First-principles data

Compound; Space group; Functional; Remark; Result; measured
a-Si₀.₁₂Te₀.₈Se₀.₀₈; -; r²SCAN+rVV10; a learned potential made the glass; "vibrational entropy at 300 K 5.74 k_B per atom; zero-point energy 22.1 meV/atom"; -
Ce5Fe2B6; R-3m; r2SCAN; -; "energy above hull 0.0 meV/atom; cohesive energy 5.50 eV/atom; states at Fermi level 0.93 per eV per atom; unenhanced Sommerfeld coefficient 28.5 mJ/(mol K²); density 7.20 g/cm³"; -
AgCoF6; P-1; r²SCAN+U+rVV10; -; "isochoric heat capacity (50 K) 35.2 J/(mol K); isochoric heat capacity (100 K) 84.8 J/(mol K); isochoric heat capacity (200 K) 140.8 J/(mol K); isochoric heat capacity (298 K) 166.4 J/(mol K); isochoric heat capacity (600 K) 189.6 J/(mol K); isochoric heat capacity (1000 K) 196.0 J/(mol K)"; -
wadeite-type TiRb₂Si₃O₉; -; r2SCAN; -; "vibrational entropy (50 K) 27 J/(mol K); vibrational entropy (100 K) 86 J/(mol K); vibrational entropy (200 K) 195 J/(mol K); vibrational entropy (298 K) 286 J/(mol K); vibrational entropy (600 K) 494 J/(mol K); vibrational entropy (1000 K) 669 J/(mol K)"; -
tetragonal Al₂Ir₃Ta; P4/mmm; r2SCAN; -; "energy above hull 0.0 meV/atom; cohesive energy 7.04 eV/atom; states at Fermi level 0.26 per eV per atom; unenhanced Sommerfeld coefficient 3.72 mJ/(mol K²); density 15.83 g/cm³; formation energy with spin-orbit coupling -0.940 eV/atom"; -
Sc4In3Sn; Pmma; r2SCAN; -; "energy above hull 62 meV/atom; cohesive energy 3.86 eV/atom; states at Fermi level 0.63 per eV per atom; unenhanced Sommerfeld coefficient 11.84 mJ/(mol K²); density 5.97 g/cm³; formation energy with spin-orbit coupling -0.541 eV/atom"; -
hexagonal Co₆BPb₂; P-62m; PBEsol+DMFT; -; electronic heat capacity coefficient γ 129.51 mJ/(mol K²); -
hexagonal Cu₂Mg; P6₃/mmc; r2SCAN; -; "energy above hull 0.0 meV/atom; cohesive energy 3.29 eV/atom; states at Fermi level 0.34 per eV per atom; unenhanced Sommerfeld coefficient 2.43 mJ/(mol K²); density 5.97 g/cm³"; "Cu2Mg (Fd-3m): density 5.76 g/cm³ (single crystal, 298 K); Cu2Mg (Fd-3m): Sommerfeld coefficient 3.12 mJ/(mol K²) (from the heat capacity)"